Within PBEsol+DMFT, Ca2CuS3 [C2/m, monoclinic] is found to have a γ_el of 1.728 mJ/(mol K²).
Within r2SCAN, Sc13Mg3 [Amm2] is found to have an energy above the hull (EAH) of 40 meV/atom, a cohesive energy (E_coh) of 3.57 eV atom⁻¹, a DOS at the Fermi level of 1.00 per eV per atom, a γ_band of 37.6 mJ/(mol K²) and a mass density of 2.78 g/cm3.
Co2FeGeO6 [R3, rhombohedral] was studied in r2SCAN+U, where its S_vib(50 K) equals 4 J/(mol K), its S_vib(100 K) equals 26 J/(mol K), its S_vib(200 K) equals 90 J/(mol K), its S_vib(298 K) equals 153 J/(mol K), its S_vib(600 K) equals 299 J/(mol K) and its S_vib(1000 K) equals 419 J/(mol K).
Hf7O16Sr2 [R-3, rhombohedral] was studied in r2SCAN, harmonic, at constant volume, where its r²SCAN-calculated harmonic lattice heat capacity C_v at 298 K equals 482 J/(mol K).
CuNbPt [P-6m2, hexagonal] was studied in r2SCAN, where its energy above the hull (EAH) equals 47 meV/atom, its cohesive energy (E_coh) equals 5.76 eV atom⁻¹, its DOS at the Fermi level equals 0.65 per eV per atom, its γ_band equals 4.59 mJ/(mol K²), its mass density equals 13.12 g/cm3 and its spin-orbit-corrected formation energy per atom equals -0.426 eV atom⁻¹.
Within r2SCAN, BBaIr2Zn2 [P4/mmm, tetragonal] is found to have an energy above the hull (EAH) of 3 meV/atom, a cohesive energy (E_coh) of 4.69 eV atom⁻¹, a DOS at the Fermi level of 0.33 per eV per atom, a γ_band of 4.62 mJ/(mol K²), a mass density of 10.41 g/cm3 and a spin-orbit-corrected formation energy per atom of -0.442 eV atom⁻¹.
Within r2SCAN, La5Mg [P-62m] is found to have an energy above the hull (EAH) of 46 meV/atom, a cohesive energy (E_coh) of 3.57 eV atom⁻¹, a DOS at the Fermi level of 1.47 per eV per atom, a γ_band of 20.82 mJ/(mol K²) and a mass density of 5.72 g/cm3.
Within r2SCAN, Ga8RuSc2 [P4/mmm, tetragonal] is found to have an energy above the hull (EAH) of 10 meV/atom, a cohesive energy (E_coh) of 3.86 eV atom⁻¹, a DOS at the Fermi level of 0.27 per eV per atom, a γ_band of 7.0 mJ/(mol K²) and a mass density of 6.70 g/cm3.
Within PBEsol+DMFT, kotulskite (PdTe) (under biaxial strain of -2.4% in the (10-10) plane) is found to have a γ_el of 2.296 mJ/(mol K²). As measured, PdTe (P63/mmc) has a Sommerfeld coefficient of 6.3 mJ/(mol K²) (below 10 K, from the heat capacity, on a polycrystal).
Within r2SCAN+U, CsNiO8Os2 [P-1, triclinic] is found to have an energy above the hull (EAH) of 107 meV/atom, a DOS at the Fermi level of 0.47 per eV per atom, a γ_band of 13.4 mJ/(mol K²), a mass density of 5.56 g/cm3 and a spin-orbit-corrected formation energy per atom of -1.258 eV atom⁻¹.
Within r2SCAN, Ge3PdY2 [P6/mmm, hexagonal] is found to have an energy above the hull (EAH) of 7 meV/atom, a cohesive energy (E_coh) of 4.88 eV atom⁻¹, a DOS at the Fermi level of 0.33 per eV per atom, a γ_band of 4.62 mJ/(mol K²) and a mass density of 6.74 g/cm3.
AsSb2Se3Y6 [C2/m, monoclinic] was studied in r2SCAN+rVV10, where its energy above the hull (EAH) equals 19 meV/atom, its cohesive energy (E_coh) equals 5.38 eV atom⁻¹, its DOS at the Fermi level equals 0.34 per eV per atom, its γ_band equals 9.6 mJ/(mol K²), its mass density equals 5.84 g/cm3 and its spin-orbit-corrected formation energy per atom equals -1.812 eV atom⁻¹.